Laboratory data

According to lab measurements, NbI5 (P-1, Z = 2, diffraction) has a unit-cell volume of 455 Å³.
According to lab measurements, PtSb (NiAs type, P63/mmc, 4 atoms per cell) has a unit-cell volume of 81 Å³.
According to lab measurements, Ag2H10C5S2N4 (P2/c, Z = 2, 293 K, diffraction) has a unit-cell volume of 538 Å³.
In the laboratory, C8H5FO4 (P21/m, Z = 2, 297 K, diffraction) shows a unit-cell volume of 386 Å³.
In the laboratory, Ru (P63/mmc, 2 atoms per cell, powder, 293 K, X-ray diffraction) shows a unit-cell volume of 27 Å³.
In the laboratory, GaH10C2N (C2/c, Z = 8, 150 K, diffraction) shows a unit-cell volume of 1100 Å³.
In the laboratory, HfAl3 (ZrAl3 type, I4/mmm, Z = 4) shows a unit-cell volume of 273 Å³.
In the laboratory, HfH2 (I4/mmm, Z = 2, diffraction) shows a unit-cell volume of 53 Å³.
In the laboratory, N2 (β, P63/mmc, Z = 2) shows a unit-cell volume of 92 Å³.
According to lab measurements, C8H9 (P21/c, 68 atoms per cell, 293 K, diffraction) has a unit-cell volume of 641 Å³.
In the laboratory, PdSb2 (pyrite-type cubic, Pa-3, Z = 4, 300 K, powder X-ray diffraction) shows a unit-cell volume of 270 Å³.
In the laboratory, NaInBr4 (P212121, 24 atoms per cell, diffraction) shows a unit-cell volume of 787 Å³.
According to lab measurements, CoSb3 (skutterudite, Im-3, 32 atoms per cell, 298 K) has a unit-cell volume of 738 Å³.
In the laboratory, Cs2SeCl6 (K2PtCl6 type, Fm-3m, Z = 4) shows a unit-cell volume of 1080 Å³.
According to lab measurements, RbH2C3BrO3 (P21/c, 40 atoms per cell, 293 K, diffraction) has a unit-cell volume of 578 Å³.
In the laboratory, K2Cd(CN)4 (cubic, Fd-3m, Z = 8) shows a unit-cell volume of 2130 Å³.
According to lab measurements, Ti3Sn (D0_19, Ni3Sn type, P63/mmc, 8 atoms per cell) has a unit-cell volume of 144 Å³.
According to lab measurements, YbSe (B1, Fm-3m, Z = 4) has a unit-cell volume of 209 Å³.
According to lab measurements, YTe (Fm-3m, 8 atoms per cell, powder X-ray diffraction) has a unit-cell volume of 227 Å³.
In the laboratory, BaPtP (cubic LaIrSi-type, P213, Z = 4, 300 K, powder X-ray diffraction) shows a unit-cell volume of 279 Å³.
In the laboratory, SrEr2O4 (orthorhombic Pnam, Pnma, 28 atoms per cell, 80 K, Pnam setting, synchrotron X-ray powder diffraction) shows a unit-cell volume of 402 Å³.
According to lab measurements, C6H3N2 (P-1, Z = 2, 150 K, diffraction) has a unit-cell volume of 239 Å³.
In the laboratory, AgIn5Se8 (tetragonal P-42m, P-42m, Z = 1, single crystal, 293 K, single-crystal XRD) shows a unit-cell volume of 386 Å³.
According to lab measurements, LiBH4 (hexagonal, P63mc, 12 atoms per cell, polycrystal, high-temperature phase, above about 116 C, synchrotron X-ray diffraction) has a unit-cell volume of 110 Å³.
In the laboratory, Ni3S4 (cF56, Fd-3m, 56 atoms per cell) shows a unit-cell volume of 849 Å³.
In the laboratory, GdCo5 (CaCu5 type, P6/mmm, 6 atoms per cell) shows a unit-cell volume of 85 Å³.
In the laboratory, Cs2LiNdB2O6 (Pbcm, 48 atoms per cell, 296 K, diffraction) shows a unit-cell volume of 742 Å³.
According to lab measurements, ZrO (Fm-3m, 8 atoms per cell, diffraction) has a unit-cell volume of 99 Å³.
According to lab measurements, EuHg (CsCl type, Pm-3m, Z = 1, 298 K) has a unit-cell volume of 58 Å³.
According to lab measurements, K2SnH6O6 (R-3, hexagonal axes, Z = 3, diffraction) has a unit-cell volume of 475 Å³.
In the laboratory, NaTiO2 (R-3m, hexagonal axes, 12 atoms per cell, powder XRD) shows a unit-cell volume of 130 Å³.
According to lab measurements, Dy (hcp, P63/mmc, 2 atoms per cell) has a unit-cell volume of 62 Å³.